monolayer WS2 on Td-WTe2 / r2SCAN+rVV10 / unrelaxed work of separation W_sep 0.268 J/m^2 / interlayer spacing at the contact 3.453 Å / contact work function 4.607 eV / sheet-induced vacuum level shift 0.079 eV
Cu2InGaTe2Se2 (space group C2), Pr on In's site, in the growth that favours it most / r2SCAN+rVV10 with HSE06 band edges / defect formation energy E^f for a mid-gap Fermi level 1.50 eV
RhYMg (space group Pnma) / mBEEF / DOS near EF (about ±0.4 eV) 0.494 states/eV per atom
Zr2ULi2S6 (space group C2/m) / r2SCAN / ⟨q_Bader⟩(Li) 0.91 e / ⟨q_Bader⟩(U) 1.94 e / ⟨q_Bader⟩(Zr) 2.04 e / ⟨q_Bader⟩(S) -1.31 e
Pd5Te (space group C2/m) / r2SCAN / perceptual lightness L* 80 / a* 2 / b* value 5 / C*ab 5
Hg6Si2O7 (space group C2/m), N on O's site, site 4i at 0.19 0 0.88, in equilibrium with the phases into which the crystal would decompose / r2SCAN with HSE06 band edges / defect formation energy E^f for a mid-gap Fermi level 4.09 eV
HBO2 (space group Cc) / r2SCAN (remark: without LO-TO splitting) / maximum zone-center phonon frequency (no LO-TO splitting) 3270 cm^-1
CoAl2F9 (space group C2/m) / HSE06 / magnitude of the largest Co magnetic moment within atomic spheres 3.26 Bohr magnetons
PbAuAs (space group P3m1), same cell size and shape as AuSbAs / HSE06 (remark: doubtful) / mean Fermi velocity ⟨vF⟩ 10.96 10⁵ m/s
GeSiO4 (space group I-4) / r2SCAN / single-crystal elastic constant C11 72.8 GPa / single-crystal elastic constant C12 -19.2 GPa / single-crystal elastic constant C13 22.0 GPa / single-crystal elastic constant C33 69.8 GPa / single-crystal elastic constant C44 22.4 GPa / single-crystal elastic constant C66 23.8 GPa
Cu2Ca3Si3 (space group Cmcm) / r2SCAN / ⟨q_Bader⟩(Ca) 1.39 e / ⟨q_Bader⟩(Cu) -0.61 e / ⟨q_Bader⟩(Si) -0.98 e
BeCu2GeSe4 (space group I-42m) / Boltzmann equation in r2SCAN (remark: without scattering by electrons) / highest-to-lowest directional ratio of lattice thermal conductivity κl at 300 K obtained by solving the BTE with r2SCAN force constants 1.25 / r2SCAN BTE phonon thermal conductivity κph in the direction of poorest heat conduction at 300 K 7.19 W/m·K / orientation-averaged phonon thermal conductivity at 300 K from r²SCAN Boltzmann transport calculations 8.40 W/m·K
CaY2CBi (space group P4/mmm) / r2SCAN / ρλ along the worst axis 23.2 ×10⁻¹⁶ Ω m²
AlGaNi4Ti2 (space group P4/mmm) / r2SCAN / wavelength at the reflectance minimum 470 nm / reflectance R(λ_dip) 43 %
Al2PtPdTi2 (space group P-6m2) / r2SCAN / Fermi-level density of states g(EF) in the presence of SOC 0.47 per eV per atom
AlPd3Y3 (space group Cmcm) / r2SCAN / elastic shear modulus 25.7 GPa / Young's modulus 70.6 GPa / lateral contraction ratio ν 0.37 / density 6.74 g/cm^3 / hydrostatic bulk modulus 92.2 GPa / universal anisotropy index A^U 0.73
Er in place of Co at the interface of CoSi2(001) on Si(001), sevenfold, 1.69×10¹⁴ per cm² / HSE06 (remark: another sort of site lies lower; the contact is strongly strained; a lone dopant may differ; an idealized interface; the same calculation in r2SCAN failed its lab check) / interfacial segregation energy relative to bulk CoSi2 -4.07 eV
ZnAg2SiO4 (space group P21/c) / r2SCAN / energy of the next band above the CBM at the same k-point, relative to the CBM 1.55 eV / minimum VB1–VB2 splitting over states near the VBM 0.00 eV / hole effective mass in the lightest direction 1.70 m0 / maximum eigenvalue of the hole effective-mass tensor 22.65 m0 / energy separation between the VBM and the opposite-spin valence band edge 0.00 eV / energy separation between the highest and second-highest valence bands at the VBM k-point 0.07 eV
ZnLiPO4 (space group Cc) / RPBE / mean atomic volume 13 A^3/atom; vs experiment: volume = 11.97 Å³/atom (diffraction)
W2CuTmO8 (space group P2/c), T = 300 K / r2SCAN / lattice thermal conductivity κL 1.7 W/m·K / isotope-pure lattice thermal conductivity (LTC) 1.7 W/m·K / κ_lat (grain size 100 nm) 1.5 W/m·K / lattice component of thermal diffusivity 0.65 mm²/s / isochoric heat capacity Cv 2.64 MJ/(m³ K) / heat-capacity-weighted anharmonic phonon linewidth as a percentage of frequency 4.0
C14 Laves phase Tc2Er / r2SCAN / PDOS(EF) of erbium 5d orbitals per eV per atom of Er 0.48 / PDOS(EF) of technetium 4d orbitals per eV per atom of Tc 1.29
Al4GaAs4Sb (space group Imm2), +1.5% isotropic strain within the (001) plane / PBEsol / average electron effective mass 0.11 m0
SrBaSe2O8 (space group R-3) / r2SCAN / lowest optical phonon frequency at Γ (imaginary shown as negative) 59.61 cm^-1 / average ε∞ 2.805 / direction-averaged n(0) 1.675 / optical birefringence (extraordinary minus ordinary) -0.035
Be2(BO3)(OH)·H2O (space group P1) / r2SCAN / Kurtz–Perry effective second-harmonic generation coefficient dKP 0.65 pm/V / largest second-harmonic generation d coefficient for all-parallel polarisations 1.33 pm/V / Miller's ratio 0.227 pm/V